Computed values

We ran r2SCAN with HSE06 band edges on Y substituting for Ca in orthorhombic CaPdP2O7 in Imma (in the growth environment that most promotes this defect) and found that its defect formation energy with E_F halfway between the VBM and CBM is 1.20 eV.

When tetragonal CsBe4As3 (cesium beryllium arsenide) in P4/mmm (uniaxial strain ∥ [001]: -3%) is calculated with DFT-r2SCAN, the atomic volume is 18.5 Å³ per atom.

When Ca on Al's site next to Zr on Al's site in wurtzite AlN in P63mc is calculated with DFT-r2SCAN, the (2+/1+) thermodynamic transition level above the valence band edge is -0.32 eV, the (1+/0) thermodynamic transition level above the valence band edge is 0.21 eV and the acceptor ionization energy (0/1−) is 4.53 eV.

As measured, Na3BP2O8 (C2/c) has a volume of 11.78 Å³/atom (diffraction). We ran DFT-r2SCAN on monoclinic Na3BP2O8 in C2/c and found that its atomic volume is 11.7 Å³ per atom.

When trigonal OsRh3Be16Al4 intermetallic in P3m1 is calculated with DFT-r2SCAN, the enthalpy of formation is -0.54 eV atom⁻¹.

We ran DFT-r2SCAN on monoclinic Y2FeC2 (yttrium iron carbide) in C2/m and found that its K_0 is 100 GPa.

When electrons in ScRh3C in Pm-3m is calculated with HSE06 with spin–orbit coupling, the absolute Seebeck coefficient S(T = 300 K) at doping level N = 1e+18 cm⁻³ is -4 μV/K, the absolute Seebeck coefficient S(T = 300 K) at doping level N = 1e+19 cm⁻³ is -9 μV/K, the absolute Seebeck coefficient S(T = 300 K) at doping level N = 1e+20 cm⁻³ is -48 μV/K and the absolute Seebeck coefficient S(T = 300 K) at doping level N = 1e+21 cm⁻³ is -38 μV/K.

When titanite-type CaGe2O5 in C2/c is calculated with DFT-r2SCAN, the density-of-states mass of conduction electrons is 0.36 m_0, the 300 K effective density of conduction-band states N_C is 5.4e+18 cm^-3, the CB1–CB2 separation is 2.46 eV, the effective mass (holes) is 3.2 m_0, the hole density-of-states effective mass is 6.0 m_0 and the valence band effective density of states N_v at room temperature is 3.7e+20 cm^-3.

When trigonal Ca3Se2Te in P-3m1 is calculated with DD-PBE0, the calculated band gap E_g is 2.47 eV.

When Sc2NiPt9 in P4/mmm is calculated with DFT-r2SCAN, the orbital-resolved DOS at E_F for Sc 3d (eV⁻¹ per Sc atom) is 0.25, the orbital-resolved DOS at E_F for Ni 3d (eV⁻¹ per Ni atom) is 0.99 and the orbital-resolved DOS at E_F for Pt 5d (eV⁻¹ per Pt atom) is 0.82.

When orthorhombic Sc2RhCuIn4 intermetallic in Amm2 is calculated with DFT-r2SCAN, the electron occupation of the 3d subshell per scandium atom is 1.8, the centroid of the occupied Sc 3d PDOS (E_F = 0) is -1.71 eV, the electron occupation of the 4d subshell per rhodium atom is 8.5, the centroid of the occupied Rh 4d PDOS (E_F = 0) is -2.40 eV, the electron occupation of the 3d subshell per copper atom is 9.7 and the centroid of the occupied Cu 3d PDOS (E_F = 0) is -3.49 eV.

We ran r2SCAN+rVV10 on Cs2U2PuTe6 in C2/m and found that its enthalpy of formation is -1.26 eV atom⁻¹.

When rhombohedral La2MgNi9 intermetallic in R3m is calculated with DFT-r2SCAN, the average formation energy E_f for a vacancy set is 0.69 eV.

When Li2SrSiTe4 in I-42m is calculated with r2SCAN+rVV10, the modulus of rigidity is 16 GPa and the modulus of elasticity in tension is 40 GPa.

We ran DFT-r2SCAN on Li2P2S6 in C2/m and found that its electron Fröhlich coupling constant is 2.90, its stabilisation energy of the electron polaron is 99 meV, its polaronic electron mass is 3.0 m_0, its hole–LO-phonon Fröhlich coupling α_h is 2.32, its E_bind of the hole polaron is 80 meV and its m* (hole polaron) is 1.9 m_0.

When zinc-blende MgSe in F-43m (+2.4% biaxial strain in the (111) plane) is calculated with DFT (LDA), the strain energy per atom is 7.506 meV atom⁻¹ and the average in-plane normal stress (+ tensile, − compressive) is 1.998 GPa.

We ran DFT-r2SCAN on orthorhombic EuAu2In4 intermetallic in Pnma and found that its largest local spin moment inside an integration sphere is 6.87 μ_B and its relative energy of the lowest-lying non-altermagnetic spin structure (lowest altermagnet taken as zero) is -3.1 meV per magnetic atom.

We ran DFT (LDA) on cubic AlPd2Cu intermetallic in Fm-3m and found that its density of states N(E) averaged over approximately E_F ± 0.2 eV is 0.424 states/eV per atom and its average v_F is 7.157 10⁵ m/s.

We ran r2SCAN+rVV10 on orthorhombic Rb2CaZrO4 (rubidium calcium zirconium oxide) in Pbcm and found that its net magnetization is 0.00 μ_B/atom.

When triclinic GaSe2 (gallium selenide) in P-1 is calculated with r2SCAN+rVV10 shifted to the HSE06 gap, the zero-frequency electronic refractive index is 2.61, the ε_∞ is 6.83, the real part of the complex refractive index at 589 nm is 2.82, the optical birefringence (λ → ∞) is 0.305, the birefringence value (Δn) at λ = 589 nm is 0.396 and the direct optical absorption onset E_onset at 1 μm⁻¹ is 1.60 eV.

We ran r2SCAN+rVV10 on rhombohedral Sn4Bi2Sb (tin bismuth antimonide) in R-3m and found that its elastic stiffness C11 is 84.4 GPa, its elastic stiffness C12 is 24.9 GPa, its elastic stiffness C13 is 34.7 GPa, its elastic stiffness C33 is 67.0 GPa, its elastic stiffness C44 is 37.4 GPa and its elastic stiffness C14 is 15.8 GPa.

We ran r2SCAN+U on Sr2CoZrO6 in Fm-3m and found that its zz component of the O electric-field-gradient tensor in its principal axis system is 8.48 ×10²¹ V/m², its electric field gradient asymmetry η at the oxygen nucleus is 0.16, its O quadrupolar coupling magnitude is 5.25 MHz and its maximum oxygen nuclear quadrupole resonance (NQR) frequency is 1.57 MHz.

When monoclinic CaIn6Ga2 intermetallic in C2/m is calculated with DFT-r2SCAN, the K_0 is 43 GPa.

When monoclinic Sc2TaC2 (scandium tantalum carbide) in C2/c is calculated with HISS+SOC, the atomic volume is 14.4 Å³ per atom.

We ran r2SCAN+rVV10 on (C4H6O6)(C4H4N2) in P1 and found that its electron occupation of the 2p subshell per nitrogen atom is 3.6 and its occupied N 2p band centre relative to the VBM is -4.51 eV.

In experiments on CrSe2 (1H (trigonal prismatic) monolayer, P63/mmc), the band gap is 0.75 eV (monolayer, film, nanostructure, scanning tunneling spectroscopy). We ran DFT-HSE06 on orthorhombic chromium diselenide in Cmcm and found that its calculated band gap E_g is 0.00 eV.

When tetragonal AlBN2 in P-4m2 (at a pressure of 10 GPa) is calculated with DFT (LDA), the atomic volume is 7.6 Å³ per atom.

We ran DFT-HSE06 on cubic chromium trifluoride in Fd-3m and found that its calculated minimum direct band gap is 5.23 eV.

We ran DFT-r2SCAN on Y4GeSi3 in Pmm2 and found that its ε″ (interband, 3 eV) is 15 and its ε″ (interband, 5 eV) is 8.7.

We ran r2SCAN with spin–orbit coupling on electrons in Zr3SnO8 in P-43m and found that its absolute Seebeck coefficient S(T = 900 K) at doping level N = 1e+18 cm⁻³ is -845 μV/K, its absolute Seebeck coefficient S(T = 900 K) at doping level N = 1e+19 cm⁻³ is -647 μV/K, its absolute Seebeck coefficient S(T = 900 K) at doping level N = 1e+20 cm⁻³ is -449 μV/K and its absolute Seebeck coefficient S(T = 900 K) at doping level N = 1e+21 cm⁻³ is -257 μV/K.

When trigonal Pt2PdTe3Se3 in P31m is calculated with HSE06+D3(BJ), the enthalpy of formation is -0.45 eV atom⁻¹.

When a (0001) slab of hexagonal LaPdP (lanthanum palladium phosphide) in P63/mmc (terminated by half a layer of La over PdP) is calculated with DFT-r2SCAN, the E_surf is 1.42 J m⁻².